First-principles data

- Mo(110) deposited on NbC(001) (rock salt structure): r²SCAN+rVV10 reversible work per unit area to separate the interface into two free surfaces 3.74 J/m^2, work of adhesion (lesser of the work of separation and twice the metal surface energy) 3.74 J/m^2, wetting angle θ 83.8 deg, equilibrium interfacial distance d_0 1.50 Å
- Ag2SiO3 (space group P2_12_12_1), B-on-Si substitution: r²SCAN with HSE06 band edges acceptor ionization energy (0/-) 0.97 eV, (0/-) level's depth below the conduction band minimum 1.05 eV
- magnesium manganese iodide (Mg5MnI12) (space group C2/m): r²SCAN+U+rVV10 hull distance 0.0 meV per atom, density 4.58 g cm⁻³, E_form (SOC) -1.142 eV atom⁻¹
- CrSnO(BO3) (space group Pnma): HSE06 largest sphere-integrated Cr moment magnitude 2.42 μ_B
- potassium lithium phosphide (KLi2P) (space group Pmmn): HSE06 calculated direct band gap 1.711 eV
- Mn4Ni15Si (space group P4/mmm): r2SCAN mean Bader atomic volume of manganese 10.0 Å³, mean Bader atomic volume of nickel 11.3 Å³, mean Bader atomic volume of silicon 10.8 Å³
- SrCaAs2 (space group P-62m): r²SCAN+rVV10 average frequency weighted by the Sr partial VDOS 121 cm⁻¹, average frequency weighted by the Ca partial VDOS 174 cm⁻¹, average frequency weighted by the As partial VDOS 138 cm⁻¹
- cubic PdSe2, Ca-on-Pd substitution, 1/8 substitution: PBEsol+DMFT largest long-lived d-shell local moment in the paramagnetic state 0.104 μ_B, max. d-shell μ_inst 0.899 μ_B
- intermetallic Ba14SrPd (space group Amm2): r2SCAN hull distance 58 meV per atom, cohesive energy per atom 2.19 eV atom⁻¹, density 3.56 g cm⁻³
- MgGeN2 (space group I-42d), N self-interstitial: r²SCAN with HSE06 band edges (remark: further charges may be stable) (2+/+) level relative to the valence band maximum 0.78 eV, (2+/+) level's depth below the conduction band minimum 3.18 eV, acceptor ionization energy (0/-) 2.84 eV, (0/-) level's depth below the conduction band minimum 1.12 eV
- intermetallic InTi2Mo (space group P4/mmm): PET-OMat-S (machine-learned potential) (remark: without LO-TO splitting) highest-frequency Γ mode without LO–TO splitting 280 cm⁻¹
- Tl4Ce3MnSe8 (space group R-3m): r²SCAN+rVV10 principal component of the electric field gradient at the manganese site 0.40 ×10²¹ V/m², asymmetry parameter η of the Mn EFG tensor 0.00, unsigned quadrupole coupling constant (QCC) of Mn 3.17 MHz, Mn NQR frequency ν_NQR (highest line) 0.952 MHz
- SnV2O6 (space group C2/m): r2SCAN modulus of rigidity 84.3 GPa, Young modulus 219 GPa, Poisson's ratio 0.30, density 5.24 g cm⁻³, bulk modulus B 180 GPa, universal elastic anisotropy (A_U) 0.51
- intermetallic ZrCoNi (space group Imma): r2SCAN ρλ along the worst axis 19.2 ×10⁻¹⁶ Ω m²
- nickel manganese fluoride (NiMnF6) (space group R-3): HSE06 formation energy from the elements -2.5 eV atom⁻¹
- wolframite-type MgMoO4, at 2 gigapascals: HSE06 atomic volume 11 A^3/atom; vs experiment: MgMoO4 (C2/m) at ambient pressure: volume 13.23 Å³/atom (293 K, diffraction)
- cubic double perovskite Sr2MgTeO6 (space group Fm-3m): r2SCAN elastic modulus c11 247 GPa, elastic modulus c12 80.5 GPa, elastic modulus c44 101 GPa
- amorphous Sb40Ge8Se52: r²SCAN+rVV10 (remark: a learned potential made the glass; this method failed its lab check; its conductivities tend to be low) κ_AF at 100 K 0.141 W/(m K), κ_AF at 150 K 0.149 W/(m K), κ_AF at 200 K 0.152 W/(m K), κ_AF at 250 K 0.154 W/(m K), κ_AF at 400 K 0.156 W/(m K), κ_AF at 500 K 0.156 W/(m K)
- intermetallic LaNi3Pt2 (space group P6/mmm): r2SCAN J_s 0.23 T, spin polarization at E_F -56 %
- lanthanum tin germanide (LaSnGe) (space group Cmcm): r2SCAN reflectance at a wavelength of 450 nm 47 %, reflectance at a wavelength of 550 nm 54 %, reflectance at a wavelength of 633 nm 62 %, reflectance at a wavelength of 650 nm 63 %
- C32H26O2 (space group P-1): r²SCAN+rVV10 electron effective mass in a direction tilted 12 degrees from the a axis 2.5 m₀, electron m* at 4° relative to the c axis 10 m₀, effective electron mass at 3° to the b* axis 42 m₀
- intermetallic PdNiCu2 (space group R-3m), (11-20) facet, d_slab = 6.5 Å: v2-sregTM density of states within about 0.2 eV of the Fermi energy 0.868 states/eV per atom, spin polarisation in the vicinity of the Fermi level -42.52 %, largest on-site spin moment 0.650 μ_B
- intermetallic Rh2CuZn (space group C2/m): r2SCAN principal component of the electric field gradient at the zinc site -4.93 ×10²¹ V/m², asymmetry parameter η of the Zn EFG tensor 0.15, unsigned quadrupole coupling constant (QCC) of Zn 14.6 MHz, Zn NQR frequency ν_NQR (highest line) 4.35 MHz
- calcium oxide (CaO) (space group P6_3/mmc), 600 K: r2SCAN median phonon mean free path for heat conduction 6.3 nm, median v_g of heat-carrying phonons 4.2 km s⁻¹, median phonon lifetime (heat-carrying modes) 1.5 ps